Calculated properties

Formula; Space group; Case; Theory; Remark; Result; observed
Sc4FeGa; P-1; -; DFT (r2SCAN); -; "main component V_zz of the EFG tensor at Fe -4.36 ×10²¹ V/m²; Fe quadrupolar asymmetry parameter η_Q 0.38; main component V_zz of the EFG tensor at Ga 7.73 ×10²¹ V/m²; Ga quadrupolar asymmetry parameter η_Q 0.24; magnitude of e²qQ/h at the Ga site 31.9 MHz; highest Ga NQR frequency 16.1 MHz"; -
LiAc2PdO6; P2_1/c; -; DFT (r2SCAN); -; "net magnetization 0.093 T; spin polarization of the density of states at the Fermi level -100 %"; -
amorphous Al72Si12Hf9Ta7 oxide; -; -; DFT (r2SCAN); a learned potential made the glass; DC dielectric constant 9.549; -
Cu2Cr3GeS8; R-3m; -; DFT (r2SCAN); -; "Cu RMS displacement per axis at 298 K 0.093 Å; Cr RMS displacement per axis at 298 K 0.076 Å; Ge RMS displacement per axis at 298 K 0.085 Å; S RMS displacement per axis at 298 K 0.078 Å"; -
(212)-oriented NiSi contact on (001)-oriented silicon, with aluminum substituted for silicon at the interface; -; 1.69×10¹⁴/cm²; DFT (r2SCAN); "a nearly equal site gives another shift; an idealized interface; this method failed its lab check"; ΔSBH for electrons (doped − undoped) 0.05 eV; -
VW6Mo5; Immm; -; DFT (r2SCAN); -; mean interband ε″ (800–2500 nm) 30; -
spodumene (LiAlSi2O6); -; -; HSE06+D3; -; formation energy -2.97 eV/atom; formation enthalpy -3053.5 kJ/mol, or -3.1647 eV/atom (α-spodumene, 298.15 K)
Mn3Co; Immm; -; DFT (r2SCAN); -; density of states at the Fermi level 0.49 per eV per atom; -
LaSc5O9; Cm; -2.4% uniaxial strain parallel to [010]; DFT (r2SCAN); -; "first-shell La bond distance (max.) 2.583 Å; average lateral strain 0.676 %"; -
CdSnSbP; Cc; -; the study of doping limits (r2SCAN+rVV10, against HSE06's band edges); -; "CBM energy minus n-type Fermi-level pinning energy -0.28 eV; p-type Fermi-level pinning energy above the valence-band maximum -0.08 eV"; -
Ag2MgSiS4; I-4; Si-site P; r2SCAN with HSE06 band edges; -; "zero-phonon line for hole capture in charge state 0 2.18 eV; relaxation energy for hole capture in charge state 0 0.76 eV; ⟨ħω⟩ (h⁺ capture, initial q = 0) 33 meV; lower bound to the Huang-Rhys S factor for hole capture at a centre in charge state 0 22.9; classical barrier ΔE_b for non-radiative hole capture in the 0 charge state 0.65 eV; vertical emission energy for radiative hole capture by the 0 state 1.41 eV"; -
wurtz-stannite Li2CdGeO4; -; free carriers (electrons); r2SCAN + spin-orbit coupling; -; "largest ratio of power factor to scattering time at 300 K 2.5 ×10¹⁰ W/(m K² s); largest ratio of power factor to scattering time at 600 K 7.0 ×10¹⁰ W/(m K² s); largest ratio of power factor to scattering time at 900 K 13 ×10¹⁰ W/(m K² s)"; -
Sn3PbO8; Pm; -; SevenNet-0 (machine-learned potential); -; volume 12.6 Å^3/atom; -
hexagonal trisodium phosphide; -; -; DFT (r2SCAN); -; "Fröhlich α (electrons) 0.606; electron polaron binding energy E_p 18 meV; electron-polaron mass m_pol 0.16 m0; Fröhlich α (holes) 2.17; h⁺ polaron binding energy 66 meV; polaron-renormalised hole mass 4.5 m0"; -
rock-salt GeS; Fm-3m; at 2 GPa; DFT (LDA); -; volume 18.0 Å^3/atom; GeS (Pnma) at ambient pressure: volume 20.48 Å³/atom (diffraction)
MgScGaSe4; P222; -; LAK; -; "orientationally averaged effective hole mass (harmonic average) 1.307 m0; ΔE_mix vs. P-42m MgSc2Se4 and P-42m MgGa2Se4 16.85 meV atom⁻¹"; -
SrEuAsBr; R3m; -; r2SCAN+rVV10; -; "net magnetization 0.65 T; spin polarization of the density of states at the Fermi level 99 %"; -
CsFeScF6; C2; -; r2SCAN+U; -; "E_VBM − E_VBM(opposite spin) 1.96 eV; opposite-spin conduction band edge above the CBM 0.07 eV"; -
SrCu2Ge2; P4/nmm; -; DFT (r2SCAN); -; "main component V_zz of the EFG tensor at Sr 2.01 ×10²¹ V/m²; Sr quadrupolar asymmetry parameter η_Q 0.00; magnitude of e²qQ/h at the Sr site 14.9 MHz; highest Sr NQR frequency 2.48 MHz"; -
Na2Cu5Si4O14; P-1; -; r2SCAN+U+rVV10; -; formation energy -2.06 eV/atom; -
Eu2MgTcO6; C2/m; -; DFT (r2SCAN); -; volume 11.9 Å^3/atom; -
Zr6AgAu; I4/mmm; -; DFT (r2SCAN); -; electronic density of states N(E_F) with SO coupling 0.64 per eV per atom; -
BaAuSbSe3; P21/m; -; r2SCAN+rVV10; -; "Au–Se nearest-neighbor distance 2.71 Å; Sb–Se nearest-neighbor distance 2.77 Å; Ba–Se nearest-neighbor distance 3.28 Å"; -
ordered ZnSe0.5S0.5; P-4m2; periodic 1/1 multilayer; DFT-PBEsol; -; theoretical energy band gap 1.55 eV; -